AlCo2B2 (Cmmm)
functional: r²SCAN
volume: 8.8 Å³ per atom

NbOBr2 (niobium oxide dibromide) (C2)
functional: vdW-DF3-opt2
volume: 22.8 Å³ per atom

ordered Cd0.5Hg0.5Te (Cm)
functional: PET-OMAD-S (machine-learned potential)
volume: 34.4 Å³ per atom

Mo4Nb (R-3m)
functional: r²SCAN
volume: 16.0 Å³ per atom

FrAsP2O8 (P-3)
functional: r²SCAN
volume: 14.9 Å³ per atom

Zn2GeS4 (I-42m)
functional: r²SCAN
volume: 21.2 Å³ per atom

CsCaHCl2 (P4/mmm)
functional: r2SCAN+rVV10
volume: 26.9 Å³ per atom

Zr2S (P63/mmc), -1.5% uniaxial strain along [0001]
functional: HSE
volume: 20.0 Å³ per atom

HgK2SiTe4 (I-42m)
functional: r2SCAN+rVV10
volume: 32.5 Å³ per atom

boron sulfide-I
functional: GGA-PBE
remark: it relaxed far from the starting structure
volume: 26.8 Å³ per atom
observed: volume 20.04 Å³/atom (diffraction)

cubic diamond (carbon)
functional: r²SCAN
volume: 5.6 Å³ per atom
observed: volume 5.67 Å³/atom (303 K, diffraction)

Sc2CdGa3 (P3m1)
functional: optB88-vdW
volume: 19.2 Å³ per atom

Li2GeN2 (I4/mmm)
functional: r²SCAN
volume: 14.8 Å³ per atom

Bi2Au3K2Fr (R-3m)
functional: r2SCAN+rVV10
volume: 32.4 Å³ per atom

Rb2TlIrO4 (I-4m2)
functional: r²SCAN
volume: 19.4 Å³ per atom

cotunnite (PbCl2) (Pnma)
functional: r2SCAN+rVV10
volume: 26.1 Å³ per atom
observed: volume 25.91 Å³/atom (diffraction)